DFT results

At the r2SCAN+U ΔSCF, scaled to measurement level, Lu2BeO4 (Pnma) shows an estimated energy of the first Ce³⁺ 4f–5d absorption band of 3.06 eV.
According to r2SCAN+U ΔSCF, scaled to measurement, Ca2H3Br (P-3m1) has an estimated energy of the first Ce³⁺ 4f–5d absorption band of 2.72 eV.
According to r2SCAN+U ΔSCF, scaled to measurement, CaMgS2 (R-3m) has an estimated energy of the first Ce³⁺ 4f–5d absorption band of 2.69 eV.
At the PBEsol ΔSCF, scaled to measurement level, dicalcium aluminosilicate (P21) shows an estimated energy of the first Ce³⁺ 4f–5d absorption band of 3.37 eV.
At the PBEsol ΔSCF, scaled to measurement level, Gd6O(CO3)6(OH)4 (P3) shows an estimated energy of the first Ce³⁺ 4f–5d absorption band of 3.65 eV.
According to r2SCAN+U ΔSCF, scaled to measurement, K3YH6 (P21/c) has an estimated energy of the first Ce³⁺ 4f–5d absorption band of 2.19 eV.
At the PBEsol ΔSCF, scaled to measurement level, LaNbO4 (I41/a) shows an estimated energy of the first Ce³⁺ 4f–5d absorption band of 3.31 eV.
At the r2SCAN+U ΔSCF, scaled to measurement level, GdLuO3 (Pnma) (site: Lu) shows an estimated energy of the first Ce³⁺ 4f–5d absorption band of 2.55 eV.
According to PBEsol ΔSCF, scaled to measurement, Ba4Mg(CN2)4F2 (P21/c) has an estimated energy of the first Ce³⁺ 4f–5d absorption band of 3.87 eV.
At the PBEsol ΔSCF, scaled to measurement level, calcium magnesium orthosilicate olivine shows an estimated energy of the first Ce³⁺ 4f–5d absorption band of 3.43 eV.
At the r2SCAN+U ΔSCF, scaled to measurement level, CaLuAlO4 (Pnma) (site: Lu) shows an estimated energy of the first Ce³⁺ 4f–5d absorption band of 3.13 eV.
At the PBEsol ΔSCF, scaled to measurement level, Cs3Gd2I9 (P63/mmc) shows an estimated energy of the first Ce³⁺ 4f–5d absorption band of 3.06 eV.